Calculated properties

Crystal; Space group; Case; Theory; Cell volume per atom [Å^3/atom]; experimental value
TaW7; C2/m; -; r2SCAN meta-GGA; 16; -
monoclinic PtSi₃C₃Sn; #6; -; DFT (PBEsol); 14; -
HfZrBe4; P6/mmm; -; DFT (PBEsol); 13; -
Cd2ZnS2Se; P3m1; -; DFT-LDA; 23; -
SrLaAl3O7; Cmm2; -; r2SCAN meta-GGA; 14; -
orthorhombic La₆N₃S₄Br; #62; -; r2SCAN meta-GGA; 24; volume 23.52 Å³/atom (diffraction)
rhombohedral La₂Ir₃Ge; #166; -; r2SCAN meta-GGA; 19; -
tetragonal HfAg₅; #123; -1% (001) biaxial strain; HSEsol; 17; -
rhombohedral LaIrAl₂; #166; -; r2SCAN meta-GGA; 22; -
NiGeF6; R-3; -; r2SCAN+U; 12; -
orthorhombic TiSnS₃; #62; -; r2SCAN+rVV10; 21; -
triclinic La₃PN₅; #2; -; r2SCAN+rVV10; 15; -
trigonal NbVO₄F₂; #144; -; r2SCAN+rVV10; 13; -
tetragonal BaAuInGe₂; #107; -; r2SCAN meta-GGA; 25; -
Rb2LiInP2; Ibam; -; r2SCAN+rVV10; 27; -
rhombohedral MgIn₂Te₃; #160; -; r2SCAN+rVV10; 32; -
W6Mo5Fe; P-1; -; r2SCAN meta-GGA; 16; -
C16H16O14U; P-1; -; r2SCAN+rVV10; 9; volume 9.72 Å³/atom (150 K, diffraction)
monoclinic YAlTe₂; #6; -; DFT (PBEsol); 25; -
cubic TiTaFeCo; #216; -; r2SCAN+rVV10; 14; -
triclinic C₁₄H₁₄Cl₂N₂O₄; #2; -; r2SCAN+rVV10; 10; -
cubic K₃SbS₄; #217; -; r2SCAN+rVV10; 28; K3SbS4 (Cmc21): volume 29.12 Å³/atom (diffraction)
Pb3O2(SO4); P21/m; -; r2SCAN meta-GGA; 17; volume 16.23 Å³/atom (diffraction)
BaZn3Sn3; R-3m; -; r2SCAN meta-GGA; 26; -